Calculated properties

zinc-blende AlN by r2SCAN -> average volume per atom 10.4 Å3/atom; vs experimental value: AlN (P63mc): volume = 10.43 Å³/atom (diffraction)
orthorhombic HgO, uniaxial strain ∥ [010]: -0.8% by r2SCAN+D3(BJ) -> average volume per atom 16.1 Å3/atom; vs experimental value: unstrained HgO (Pnma): volume = 16.07 Å³/atom (diffraction)
LiAgSr2Br6 (R3) by r2SCAN+rVV10 -> average volume per atom 30.4 Å3/atom
CuAuBiSn2 (P3m1) by AM05 -> average volume per atom 23.1 Å3/atom
cotunnite-type SnCl2 by r2SCAN+rVV10 -> average volume per atom 26.2 Å3/atom; vs experimental value: volume = 26.49 Å³/atom (diffraction)
Zn2Ga2S5 (P1) by r2SCAN -> average volume per atom 20.8 Å3/atom
PX-phase PbTiO3, under 15 GPa by r2SCAN -> average volume per atom 12.6 Å3/atom; vs experimental value: PbTiO3 (I4/m) at ambient pressure: volume = 14.65 Å³/atom (293 K, diffraction)
K2Cd2STeSe (Cm) by r2SCAN -> average volume per atom 31.7 Å3/atom
NaIn4As3 (R-3m) by r2SCAN+rVV10 -> average volume per atom 27.6 Å3/atom
CoTeI (C2/m) by rVV10 -> average volume per atom 26.7 Å3/atom
Sc4Pd3Au (R-3m) by r2SCAN -> average volume per atom 18.3 Å3/atom
Hf2ZrNiPd3As4 (Pm) by r2SCAN -> average volume per atom 17.6 Å3/atom
MgSnO (Pmmm) by r2SCAN+rVV10 -> average volume per atom 15.1 Å3/atom
CsAgTe (P4/nmm) by LDA -> average volume per atom 32.3 Å3/atom
Ag7AlF12 (P-1) by r2SCAN -> average volume per atom 13.6 Å3/atom
murdochite-type Mg6MnO8 by r2SCAN -> average volume per atom 9.8 Å3/atom
ZrVAg (P4/nmm), at 7.5 GPa by r2SCAN -> average volume per atom 16.8 Å3/atom
Ca2HfS4 (Cmmm) by r2SCAN -> average volume per atom 24.9 Å3/atom
Ba2CuMnAl2F14 (C2/c) by r2SCAN+U -> average volume per atom 12.7 Å3/atom
Ho2NiAs2 (P63/mmc) by r2SCAN -> average volume per atom 20.2 Å3/atom
CsRbMgCd2Te4 (Ima2) by r2SCAN+rVV10 -> average volume per atom 36.8 Å3/atom
Y6GeSi2S3 (C2/m) by r2SCAN -> average volume per atom 23.5 Å3/atom
LaAu3O6 (P2_1/c) by r2SCAN -> average volume per atom 14.3 Å3/atom
SrAgGa (Pnma) by r2SCAN -> average volume per atom 24.4 Å3/atom
PdAlTe4 (C2/m) by r2SCAN+rVV10 -> average volume per atom 25.8 Å3/atom
Y6Zn3AlGa2 (Immm) by SevenNet-l3i5 (machine-learned potential) -> average volume per atom 23.1 Å3/atom
In3BP4 (Amm2) by GFN1-xTB (tight binding) -> average volume per atom 22.7 Å3/atom
TiNbMoZn (P4mm) by r2SCAN -> average volume per atom 16.0 Å3/atom
AgRh2S4 (Fd-3m) by r2SCAN -> average volume per atom 18.3 Å3/atom
Pd5Sb2 (C2/m) by r2SCAN -> average volume per atom 17.0 Å3/atom; vs experimental value: Pd5Sb2 (P63cm): volume = 16.54 Å³/atom (diffraction)
TaPd8Al2 (C2/m) by r2SCAN -> average volume per atom 14.8 Å3/atom
Ga3Al5PAs7 (R3m) by r2SCAN -> average volume per atom 22.5 Å3/atom